Calculations on antisite niobium on the dysprosium sublattice (NbDy) in dysprosium niobate (I4$_1$/a) with r²SCAN with HSE06 band edges (remark: further charges may be stable) yield a zero-phonon line for hole capture in charge state +1 of 3.45 eV, a reorganization energy for hole capture by the q = +1 defect of 0.82 eV, a ⟨ħω⟩ (h⁺ capture, initial q = +1) of 78 meV, a Huang–Rhys factor (lower bound) for hole capture in the +1 charge state of 10.6, a classical activation energy for non-radiative capture of a hole by the defect with charge +1 of 2.10 eV and a PL peak position for radiative hole capture by the +1 charge state of 2.63 eV.
Calculations on Pb₂CeF₈ (No. 12) with r²SCAN+rVV10 yield a principal component of the electric field gradient at the lead site of 14.6 ×10²¹ V/m², an asymmetry parameter of the electric field gradient at Pb of 0.75, a principal component of the electric field gradient at the cerium site of 10.0 ×10²¹ V/m² and an asymmetry parameter of the electric field gradient at Ce of 0.64.
With MACE-MPA-0 (machine-learned potential), we obtain for GeSi3 (I-42d) (+3% uniaxial strain along [100]) (remark: without LO-TO splitting) a highest-frequency Γ mode without LO–TO splitting of 393 cm-1. As measured, Si0.75Ge0.25 (diamond-type random alloy, Fd-3m) has a highest zone-centre phonon of 502 cm⁻¹ (film, 300 K, Raman scattering).
With r²SCAN+rVV10 with HSE06 band edges, we obtain for Fm-3m Ag(110) on Ibam Ba2ZnAs2(110), fit 2 (remark: this method failed a lab check: a barrier's change between two metals on one substrate) an n-SBH of 0.450 eV and a p-SBH of 0.666 eV.